| Formula | Space group | System | Functional | Result | lab value |
|---|---|---|---|---|---|
| La3Bi2Te | Immm, #71 | (103)-oriented surface | DFT-r2SCAN | specific surface energy 0.5 J m-2 | - |
| 4H-SnS2 | P63mc | +3% biaxial strain in the (0001) plane | mTASK | calculated minimum direct band gap 2.449 eV | unstrained SnS2 (P-3m1): smallest direct gap 2.88 eV (optical measurement) |
| Sr2Au3Al | Fmmm | - | DFT-r2SCAN | real part of the dielectric constant at a wavelength of 633 nm -9.3; ε2 at 633 nm 12 | - |
| SrFeB | P4/nmm, #129 | - | r2SCAN+rVV10 | unscreened free-carrier plasma energy ħω_p 2.23 eV; lowest bare plasma energy over all polarisations 0.30 eV; lowest volume plasmon energy Ep 11.23 eV; total solar absorptance of an opaque surface 59 %; visible transmittance T_vis at a film thickness of 10 nm 47 %; width of the energy range where the principal components of Re ε differ in sign 0.09 eV | - |